Computed values

formula; symmetry; case; method; remark; surface semilocal electron affinity [eV]; surface semilocal ionisation energy [eV]; experiment
orthorhombic InVO4; -; (011) surface plane; r²SCAN+rVV10; -; 4.80; 8.37; -
MnCr2O4; Fd-3m; (100) surface; r²SCAN+rVV10; -; 2.22; 4.38; -
GeSe3; P21/m; (100) surface; r²SCAN+rVV10; "about 0.5 eV more on a face of like energy; the crystal distorts in a learned potential"; 4.23; 4.42; -
BiCd4O(BO3)3; No. 8; (20-1) surface plane; r²SCAN+rVV10; from the mean of two faces 0.3 eV apart; 3.10; 5.82; -
NiC2O4; No. 14; (011) surface plane; r²SCAN+rVV10; about 0.3 eV less on a face of like energy; 4.84; 7.73; -
chalcopyrite ZnSnP2; -; (110) surface plane; r²SCAN+rVV10; about 0.4 eV less on a face of like energy; 4.08; 5.36; "ZnSnP2 (I-42d): surface ionisation energy = 5.2 eV; ZnSnP2 (chalcopyrite, I-42d): surface electron affinity = 4.25 eV"